MgZr$_{4}$C$_{2}$Bi in P$\bar{6}$m2 | r2SCAN | nearest-neighbour bond length d(Zr–C) 2.31 angstrom | nearest-neighbour bond length d(Zr–Bi) 3.15 angstrom | nearest-neighbour bond length d(Mg–Zr) 3.34 angstrom
IrRh6In in P4/mmm | r2SCAN | reflectivity at 589 nm 77.16 % | refractive index at 589 nm 2.501 | refractive index at 193 nm 0.952 | k (193 nm) 1.930
ordered TaW$_{0.5}$Mo$_{0.5}$N$_{2}$ in P3m1 | r2SCAN | lattice parameter along the a axis 2.884 angstrom | lattice constant c 11.62 angstrom | density ρ 13.84 g/cm³ | mean nearest-neighbour distance 2.179 angstrom | shortest center-to-vertex distance in the Mo coordination polyhedron 2.192 angstrom | longest Mo–X distance (X = first-shell neighbor) 2.280 angstrom
BiCuSnSe$_{3}$ in P2$_{1}$/m | r²SCAN+rVV10 | nearest-neighbour bond length d(Cu–Se) 2.50 angstrom | nearest-neighbour bond length d(Bi–Se) 2.87 angstrom | nearest-neighbour bond length d(Sn–Se) 2.99 angstrom
Zr$_{3}$AuZn$_{2}$ in P4mm | r2SCAN | ab-plane electron-phonon resistivity at 300 K 43.23 μΩ·cm | c-axis electron-phonon resistivity at 300 K 264.5 μΩ·cm | electron-phonon coupling strength λ 0.336 | 300 K electron mean free path 4.715 nm
ordered TiRhSb$_{0.5}$As$_{0.5}$ in Pm | r²SCAN with HSE06 band edges | p-type pinning energy E$_{pin}$(p) − E$_{VBM}$ -0.21 eV | depth of the n-type pinning level below E$_{C}$ 0.19 eV
ordered CdSe$_{0.2}$S$_{0.8}$ in R3m, hydrogen in an interstitial position (H$_\text{i}$) | HSE06 | ε(1+/0) − E$_{v}$ 1.69 eV | E$_{c}$ − ε(1+/0) 0.02 eV
ordered HfRu$_{2}$Sn$_{0.5}$Ge$_{0.5}$ in P4/mmm | r2SCAN | rigidity modulus 118 GPa | modulus of elasticity 302 GPa
trigonal Pr$_{2}$O$_{2}$Se(0001) with a monoclinic Ta$_{2}$Te$_{3}$(20$\bar{1}$) overlayer | r²SCAN+rVV10 | closest atomic contact across the interface 3.14 angstrom | potential step due to the interface dipole 0.22 eV
NbCoPb in F-43m | HSE06 | theoretical min. direct gap 1.57 eV
rocksalt cerium monoarsenide | r²SCAN+rVV10 | atomic volume 28 Å^3/atom; vs measured: volume 27.82 Å³/atom (diffraction)
orthorhombic Ca$_{3}$VN$_{3}$(010) with a hexagonal C(0001) overlayer | r²SCAN+rVV10 | closest atomic contact across the interface 3.02 angstrom | potential step due to the interface dipole 2.02 eV
Co$_{3}$Pt$_{5}$ in P4/mmm | PBEsol | EPC constant λ for minority-spin electrons 0.51 | minority-spin transport electron-phonon coupling constant 0.57
MnFe$_{6}$Al$_{5}$ in Cmmm | MACE-MPA-0 (machine-learned potential) | formation energy from the elements -0.3 eV atom⁻¹
HfZr3O8 in P1, O vacancy, site 1a at 0.34 0.36 0.4 | HSE06 (remark: further charges may be stable) | ε(2+/1+) − E$_{v}$ 3.65 eV | E$_{c}$ − ε(2+/1+) 1.91 eV | ε(1+/0) − E$_{v}$ 4.08 eV | E$_{c}$ − ε(1+/0) 1.48 eV | ε(0/2-) − E$_{v}$ 5.03 eV | E$_{c}$ − ε(0/2-) 0.52 eV
ordered AgGa$_{0.5}$Al$_{0.5}$Se$_{2}$ in I$\bar{4}$, (101) slab, terminated by Se over Ga, from the bulk band edges | r²SCAN+rVV10 | conduction band minimum below the vacuum level 4.6 eV